Formula, Symmetry, Case, Theory, Poisson's ratio (Voigt–Reuss–Hill average), Longitudinal wave velocity of the polycrystalline aggregate [km s⁻¹], Polycrystalline transverse sound velocity [km s⁻¹], Elastic-constant Debye temperature T_D [K], measured
LuRh3B, Pm-3m, -, DFT (PBEsol), 0.288, 5.470, 2.985, 411.0, -
L12 ScGa3, Pm-3m, -, DFT (PBEsol), 0.275, 4.726, 2.633, 342.1, -
B1 lithium chloride, -, -, PET-OMAD-S (machine-learned potential), 0.221, 5.484, 3.283, 427.1, "Poisson's ratio = 0.217 (rock salt, 300 K, Hill average of measured single-crystal constants, ultrasonic pulse), longitudinal speed of sound = 5.256 km/s (rock salt, 295 K, Hill average of measured single-crystal constants, ultrasonic pulse), transverse speed of sound = 3.046 km/s (rock salt, 295 K, Hill average of single-crystal constants, ultrasonic pulse), Debye temperature = 422 K (calorimetric, limit T to 0 K)"
rock-salt SrS, Fm-3m, +4.5% shear strain between [001] and [110], DFT (PBEsol), 0.234, 5.151, 3.036, 335.7, -
antifluorite dipotassium sulfide, -, -, PET-OMAD-S (machine-learned potential), 0.267, 4.248, 2.394, 247.5, -
aluminium (Al), -, -, PET-OMAD-S (machine-learned potential), 0.302, 6.884, 3.668, 482.4, "Poisson's ratio = 0.35 (293 K), longitudinal speed of sound = 6.32 km/s (at 5 MHz), transverse speed of sound = 3.08 km/s (polycrystal, 293 K), Debye temperature = 426 K (calorimetric)"
rock-salt lead monoselenide, "Fm3̄m, cubic", -, DFT (PBEsol), 0.263, 3.361, 1.905, 206.7, "Poisson's ratio = 0.291 (isotropic average of measured elastic constants), longitudinal speed of sound = 3220 m/s (NaCl type), transverse speed of sound = 1750 m/s, or 1.75 km/s (300 K, ultrasonic pulse-echo), Debye temperature = 153 K (rock salt, ceramic, calorimetric, low-temperature heat capacity)"
NbMoN₂, "Imm2, orthorhombic", -, r2SCAN meta-GGA, 0.248, 8.565, 4.960, 749.6, -